Simulation summary

At the PET-OMAD-S (machine-learned potential) level, Zr2CN (space group P4/mmm) shows a 298.15 K entropy of 70.00 J/(mol K).
At the PBEsol+DMFT at 600 K level, 2H-BaCoO3 (space group P63/mmc) (double counting: following, kelvin: 600) shows a spectral weight on magnetic ions normalised to the total at the poorer edge of the DMFT energy gap, assigned 0 if there is no gap or a broad band sets it of 0.0 % and an electronic heat capacity coefficient by DMFT of 50.5 mJ/(mol K²).
At the a learned potential, quasi-harmonic to first order, at constant pressure, on a structure that the potential relaxed and DFT didn't level, KTlPb (space group P4/nmm) shows a C_p at 300 K (MLIP) of 77.1 J/(mol K).
According to PBEsol, B2 CoAl (space group Pm-3m) has a mean linear expansion coefficient α at 300 K of 9.070 ×10⁻⁶ K⁻¹, an overall Grueneisen parameter (T = 300 K) of 1.666, an isobaric heat capacity at 300 K of 43.84 J/(mol K) and a 298.15 K entropy of 42.00 J/(mol K). When it is measured, the standard entropy is 54.4 J/(mol K) (cubic, 298 K).
At the PET-OMAD, anharmonic (SCPH), at 300 K (on a structure that the potential relaxed and DFT didn't) level, RbTlO2 (space group R-3m) (temperature: 300) shows a mean atomic volume at 300 K by SCPH with a machine-learned force field (MLFF) of 16.91 A^3/atom and a MLP-based SCPH phonon entropy S_ph at 300 K of 126.0 J/(mol K).
At the r2SCAN, quasi-harmonic to first order, at constant pressure level, TiMoRe2 (space group Fm-3m) shows a r2SCAN-calculated heat capacity Cp at 300 K of 93.6 J/(mol K).
At the r2SCAN, quasi-harmonic to first order, at constant pressure, with the electrons' part, if any level, Tm3ScNi8Sn4 (space group Pmm2) shows a r2SCAN-calculated heat capacity Cp at 300 K of 395 J/(mol K).
According to PBE, cesium iodide (CsI) (space group Fm-3m) has a mean linear expansion coefficient α at 300 K of 43.23 ×10⁻⁶ K⁻¹, an overall Grueneisen parameter (T = 300 K) of 1.582, an isobaric heat capacity at 300 K of 52.74 J/(mol K) and a 298.15 K entropy of 130.08 J/(mol K). In experiments on CsI (Pm-3m), the linear thermal expansion coefficient is 49 10⁻⁶/K (295 K), the Grüneisen parameter is 2.01 and the heat capacity is 52.8 J/(mol K) (298 K). In experiments on CsI (cubic, Pm-3m), the standard entropy is 123 J/(mol K).
According to PBEsol, aluminum antimonide (AlSb) has a mean linear expansion coefficient α at 300 K of 3.816 ×10⁻⁶ K⁻¹, an overall Grueneisen parameter (T = 300 K) of 0.479, an isobaric heat capacity at 300 K of 45.64 J/(mol K) and a 298.15 K entropy of 66.68 J/(mol K). As measured, AlSb (F-43m) has a linear thermal expansion coefficient of 4.88 10⁻⁶/K (300 K), a Grüneisen parameter of 0.6 (high-temperature value, thermal expansion), a heat capacity of 11.07 cal/(mol K) (298 K) and a standard entropy of 63 J/(mol K) (zincblende, 298 K).
According to PET-OMAD-S (machine-learned potential), D022 niobium trialuminide (NbAl3) has a 298.15 K entropy of 94.72 J/(mol K).
According to PBEsol, harmonic, TbFeN2 (space group P4/mmm) has an edge ratio ν_high/ν_low of the lowest-frequency vibrational band gap calculated with PBEsol (1 if no gap opens) of 1, a phonon zero-point energy (ZPE) with the PBEsol functional of 62.9 meV/atom and a S_vib (298 K, PBEsol) of 84.4 J/(mol K).
At the PBEsol, harmonic level, Ir6BeSn5B (space group P-62m) shows an edge ratio ν_high/ν_low of the lowest-frequency vibrational band gap calculated with PBEsol (1 if no gap opens) of 1.06, a phonon zero-point energy (ZPE) with the PBEsol functional of 36.4 meV/atom and a S_vib (298 K, PBEsol) of 437 J/(mol K).
At the PET-OMAD, anharmonic (SCPH), at 300 K (on a structure that the potential relaxed and DFT didn't) level, CsKNaBi (space group F-43m) (temperature: 300) shows a mean atomic volume at 300 K by SCPH with a machine-learned force field (MLFF) of 40.38 A^3/atom and a MLP-based SCPH phonon entropy S_ph at 300 K of 220.0 J/(mol K).
At the PET-MAD, harmonic (on a structure that the potential relaxed and DFT didn't) level, Li2MoAgB4 (space group P-6m2) shows an upper-to-lower edge frequency ratio of the lowest phonon band gap (machine-learning potential, 1 if no gap) of 1.25, a zero-point vibrational energy (ZPVE) from a machine-learning interatomic potential of 84.1 meV/atom, a vibrational entropy at 298 K from a machine-learning potential of 132.8 J/(mol K) and a harmonic heat capacity at 298 K by a learned potential of 133.6 J/(mol K).
At the PBEsol with the coupling to phonons level, LuGa3 (space group Pm-3m) shows a γ of 6.37 mJ/(mol K²). In the lab, it shows a Sommerfeld coefficient of 8.52 mJ/(mol K²) (below 8 K, from the heat capacity, on a single crystal).
According to PET-OMAD-S (machine-learned potential), B2NP (space group P-4m2) has a 298.15 K entropy of 32.008 J/(mol K).
At the PBEsol level, CaPbSe2 (space group P4/mmm) shows a mean linear expansion coefficient α at 300 K of 16.29 ×10⁻⁶ K⁻¹, an overall Grueneisen parameter (T = 300 K) of 1.768, an isobaric heat capacity at 300 K of 99.56 J/(mol K) and a 298.15 K entropy of 172.60 J/(mol K).
At the PBEsol, quasi-harmonic to first order, at constant pressure, with the electrons' part, if any level, CoPS (space group Pca21) shows an isobaric heat capacity C_p at 300 K (PBEsol) of 61.2 J/(mol K).
At the PBEsol, quasi-harmonic to first order, at constant pressure, with the electrons' part, if any level, ScNb4GaSi3 (space group Pc) shows an isobaric heat capacity C_p at 300 K (PBEsol) of 201.6 J/(mol K).
According to r2SCAN, quasi-harmonic to first order, at constant pressure, with the electrons' part, if any, MgHfZr (space group P4/nmm) has a r2SCAN-calculated heat capacity Cp at 300 K of 74.4 J/(mol K).
According to PBEsol, akimotoite (magnesium metasilicate) (MgSiO3) (space group R-3) (at 6 GPa) has a lowest zone-center optical phonon frequency (negative if imaginary) of 297.6 cm⁻¹, a mean linear expansion coefficient α at 300 K of 5.509 ×10⁻⁶ K⁻¹, a basal-plane linear expansion coefficient α_⊥ at 300 K of 4.820 ×10⁻⁶ K⁻¹, a linear thermal expansion coefficient parallel to the c axis at 300 K of 6.887 ×10⁻⁶ K⁻¹, an overall Grueneisen parameter (T = 300 K) of 1.245 and an isobaric heat capacity at 300 K of 78.25 J/(mol K). Experimentally, MgSiO3 (Pbca) at ambient pressure has a Grüneisen parameter of 1.05 (single crystal, 295 K). Experimentally, MgSiO3 (R-3) at ambient pressure has a linear thermal expansion coefficient of 8.13 10⁻⁶/K (298 to 876 K, X-ray cell volumes). Experimentally, MgSiO3 (ilmenite, R-3) at ambient pressure has a linear thermal expansion coefficient of 10 10⁻⁶/K (along c, 298 to 876 K) and a heat capacity of 78 J/(mol K) (300 K).
According to a learned potential, quasi-harmonic to first order, at constant pressure, on a structure that the potential relaxed and DFT didn't, Pd2CdIn3 (space group Pmma) has a C_p at 300 K (MLIP) of 148.8 J/(mol K).
At the LDA level, Rb (space group Im-3m) (remark: doubtful) shows a mean linear expansion coefficient α at 300 K of 67.47 ×10⁻⁶ K⁻¹, an overall Grueneisen parameter (T = 300 K) of 1.332, an isobaric heat capacity at 300 K of 27.57 J/(mol K) and a 298.15 K entropy of 73.10 J/(mol K). Experimentally, Rb (Im-3m) has a linear thermal expansion coefficient of 90 10⁻⁶/K (bcc, 298 K), a Grüneisen parameter of 1.48 (bcc), a heat capacity of 31.1 J/(mol K) (298.15 K, evaluated compilation) and a standard entropy of 76.78 J/(mol K) (298.15 K).
According to PBEsol, CdZnTe2 (space group P3m1) has a 298.15 K entropy of 178.96 J/(mol K).